DFT results

Co7 Mn3 Si2 (Immm) was studied in r2SCAN, where its net spin moment equals 1.65 μB per atom.
Within r2SCAN, Al8 Fe4 Yb1 (I4/mmm) is found to have a N(EF) with SOC of 0.68 per eV per atom.
Within LAK, gallium arsenide is found to have a volume per atom of 23.9 Å^3/atom. When GaAs (F-43m) is measured, the volume is 22.59 Å³/atom (diffraction).
Within r2SCAN, Ag3 Ca2 Sn2 (C2/m) is found to have a C11 of 81.8 GPa, a C12 of 39.3 GPa, a C13 of 39.2 GPa, a C22 of 97.2 GPa, a C23 of 39.5 GPa and a C33 of 94.0 GPa.